DFT results

Cs2Cr2Te3 in P-1 by HSE06 -> calculated E$_g$ (direct) 1.55 eV
W$_5$MoO$_{12}$ in P2$_1$2$_1$2$_1$ by r²SCAN+U -> calculated E$_g$ (direct) 1.20 eV, calculated electronic band gap E$_g$ with SOC included 1.16 eV
CsLiPu2Se4 in Cmcm by HSE06 -> calculated E$_g$ (direct) 1.81 eV
CsKMgBr$_4$ in P2$_1$/m by HSE06 -> calculated E$_g$ (direct) 5.40 eV, calculated electronic band gap E$_g$ with SOC included 5.34 eV
distorted infinite-layer CaFeO$_2$ by HSE06 -> calculated E$_g$ (direct) 2.89 eV
Tl$_2$Hg$_3$Te$_4$ in C2/c, geometry optimized at the r²SCAN+rVV10 level by CAM-B3LYP -> calculated E$_g$ (direct) 3.61 eV [lab value: optical gap 0.9 eV (at an unstated temperature)]
Eu(OH)$_2$Br in P2$_1$/m by HSE06 -> calculated E$_g$ (direct) 1.80 eV
KLi$_2$Bi$_3$Se$_6$ in C2/m by r²SCAN+rVV10 -> calculated E$_g$ (direct) 1.52 eV, calculated electronic band gap E$_g$ with SOC included 0.81 eV